- bismuth selenide (P21/m): r2SCAN+rVV10 compression modulus 31 GPa [expt.: Bi2Se3 (R-3m): bulk modulus 32.9 GPa (powder, equation-of-state fit)]
- CrB-type BaPb: LDA compression modulus 31 GPa